| Crystal | Space group | measured | Theory | Volume [Å³/atom] |
|---|---|---|---|---|
| InAl4N5 | I-4 | - | DFT (r2SCAN) | 11.3 |
| SrZn2O(TeO3)2 | R32 | - | DFT (r2SCAN) | 17.7 |
| Cu2Be4O5 | C2 | - | r2SCAN+U | 8.2 |
| WO3 | P-3c1 | WO3 (P21/c): volume = 13.24 Å³/atom (diffraction) | DFT (r2SCAN) | 14.3 |